ordered W0.75Mo0.25 (No. 123); r²SCAN; volume: 16 Å³ per atom
lead hexafluorozirconate (No. 225); r²SCAN; volume: 22 Å³ per atom
CdHg2ZnTe2S2 (Amm2); MACE-MPA-0 (machine-learned potential); volume: 30 Å³ per atom
BiCd4O(BO3)3 (No. 8); r²SCAN; volume: 12 Å³ per atom; vs experimental value: volume 12.21 Å³/atom (293 K, diffraction)
K3Be2F8 (No. 166); r²SCAN; volume: 14 Å³ per atom
ordered Ba0.25Ca0.75Se (No. 194); r²SCAN+rVV10; volume: 28 Å³ per atom
In2GaAlSb2As2 (No. 8); r²SCAN; volume: 29 Å³ per atom
SnSe2O6 (No. 14); WC; volume: 15 Å³ per atom
GeMoO2 (R-3m); r²SCAN; volume: 12 Å³ per atom
ordered InP0.2As0.8 (No. 44), (100)-plane biaxial strain: +1.5%; GFN1-xTB (tight binding); volume: 28 Å³ per atom
Sc5Ge3 (No. 193); optB86b-vdW; volume: 20 Å³ per atom
Ca2Ga2O5 (No. 46), (001)-plane biaxial strain: +2%; PET-OMat-S (machine-learned potential); volume: 13 Å³ per atom
silver monoiodide-IV; HSE06+D3; volume: 29 Å³ per atom; vs experimental value: AgI (P6mm): volume 34.45 Å³/atom (diffraction)
Hf5S2Se6Te2 (P3m1); rVV10; volume: 26 Å³ per atom
YAlTe2 (Pm); r²SCAN+rVV10; volume: 26 Å³ per atom
Cu3Au-type HfIr3; revTPSS; volume: 15 Å³ per atom; vs experimental value: volume 15.13 Å³/atom (diffraction)